Computed values

1. Al5P3S3 (Pmm2): r²SCAN rms displacement at 298 K (Al, a) 0.089 Å, rms displacement at 298 K (Al, b) 0.089 Å, rms displacement at 298 K (Al, c) 0.092 Å, rms displacement at 298 K (P, a) 0.082 Å, rms displacement at 298 K (P, b) 0.085 Å, rms displacement at 298 K (P, c) 0.084 Å
2. C12H8F12I2N2 (P-1): r²SCAN+rVV10 elastic constant (C44) 12.8 GPa, elastic constant (C55) 5.2 GPa, elastic constant (C66) 4.5 GPa, elastic constant (C14) 4.3 GPa, elastic constant (C15) -1.8 GPa, elastic constant (C16) -1.5 GPa
3. Rb2Li2GeS4 (C2/c): r²SCAN+rVV10 energy above hull 0.0 meV/atom, cohesive energy 3.64 eV/atom, density 2.90 g/cm³
4. Au2O3 (auric oxide) (P21/m), spin-paired calculation: r²SCAN formation energy -0.10 eV per atom [lab value: Au2O3 (Fdd2): formation enthalpy -13 kJ/mol, or -0.02695 eV/atom (powder, differential scanning calorimetry of thermal decomposition)]
5. zinc-blende manganese arsenide: r²SCAN bulk modulus 61 GPa [lab value: MnAs (P63/mmc): bulk modulus 28.8 GPa (single crystal, Reuss value from compliances measured by Dörfler and Bärner)]
6. TiCo2Al5 (P2/m): r²SCAN volume 13.7 Å³ per atom
7. Fe2B (I4/mcm), -2.4% biaxial strain in the (001) plane: GGA-PBEsol net magnetic moment 1.04 μB per atom [lab value: unstrained Fe2B (CuAl2 type, I4/mcm): saturation moment per atom 1.27 μB]
8. K4PbPu3O12 (Im-3m): r²SCAN shear modulus 45.6 GPa, Young's modulus 119 GPa, Poisson ratio 0.30, density 6.67 g/cm³, hydrostatic bulk modulus 99.4 GPa, universal anisotropy index 1.6
9. CaLaCrSnO6 (Pc): r²SCAN+U nearest neighbours (Cr–O) 2.00 Å, nearest neighbours (Sn–O) 2.05 Å, nearest neighbours (Ca–O) 2.36 Å, nearest neighbours (La–O) 2.39 Å
10. Li2PbS2 (P-3m1): r²SCAN formation energy -1.15 eV per atom
11. PtRh2Cd (Cmmm): PET-MAD-S 1.6 (machine-learned potential) lowest optical phonon at the zone centre (negative if imaginary) 70.69 cm⁻¹
12. CaAl12Si4O27 (P-3): r²SCAN+SOC valence spin splitting 0.00 meV, valence spin splitting coefficient α 0.00 eV Å, conduction spin splitting 0.00 meV, conduction spin splitting coefficient α 0.00 eV Å
13. KTaO3 (Pm-3m), (210) surface: r²SCAN+rVV10 surface energy 1.44 J/m²
14. cubic YNiBi (110) deposited on cubic Si (110): r²SCAN+rVV10 work of separation 2.06 J/m², shortest distance across 2.29 Å, interface dipole -1.41 eV
15. HfO2 (hafnia), Vac(O)-mediated C(O) diffusion, monoclinic, q=0: r²SCAN (remark: this method missed its lab check) migration barrier (along [0 1 0]) 2.71 eV
16. CaGaAl (P4/nmm): r²SCAN field gradient Vzz (Ca) 0.20 ×10²¹ V/m², field gradient's asymmetry (Ca) 0.00, quadrupole coupling size (Ca) 0.196 MHz, highest NQR line (Ca) 0.042 MHz, field gradient Vzz (Ga) -0.21 ×10²¹ V/m², field gradient's asymmetry (Ga) 0.00